{"compound": "LiLa2RuO6", "space_group": "C2/m", "expt.": "LiLa2RuO6 (P21/c): ordered moment = 2.2 μB (powder, for Ru, neutron diffraction)", "method": "DFT-r2SCAN", "remark": "not the ground state", "reciprocal of the direction-averaged inverse hole effective mass [mₑ]": 2.129, "highest spin moment of any atom [Bohr magnetons]": 1.750}
{"compound": "trigonal CdZn₇S₅Se₃", "space_group": "P3m1, No. 156", "method": "r2SCAN+rVV10", "reciprocal of the direction-averaged inverse hole effective mass [mₑ]": 0.502}
{"compound": "tetragonal CsRbNa₂S₂", "space_group": "P4mm, No. 99", "method": "PBEsol+D4", "reciprocal of the direction-averaged inverse hole effective mass [mₑ]": 1.228, "Hill-averaged shear modulus GH [GPa]": 12.11, "Hill-averaged Young's modulus [GPa]": 31.20, "elastic modulus C11 [GPa]": 45.13, "elastic modulus C12 [GPa]": 8.76}
{"compound": "hexagonal AsSBr", "space_group": "P6₃mc, No. 186", "method": "PBEsol+D3(BJ)", "reciprocal of the direction-averaged inverse hole effective mass [mₑ]": 0.916}
{"compound": "monoclinic PbCuF₄", "space_group": "C2/m, No. 12", "method": "optPBE-vdW", "remark": "doubtful", "reciprocal of the direction-averaged inverse hole effective mass [mₑ]": 2.182}
{"compound": "triclinic HgAsAlSeTe₃", "space_group": "P1, No. 1", "method": "DFT-PBEsol", "reciprocal of the direction-averaged inverse hole effective mass [mₑ]": 0.372, "Hill-averaged shear modulus GH [GPa]": 9.90, "Hill-averaged Young's modulus [GPa]": 26.21, "Poisson's ratio (Voigt–Reuss–Hill average)": 0.323, "longitudinal wave velocity of the polycrystalline aggregate [km/s]": 2.513}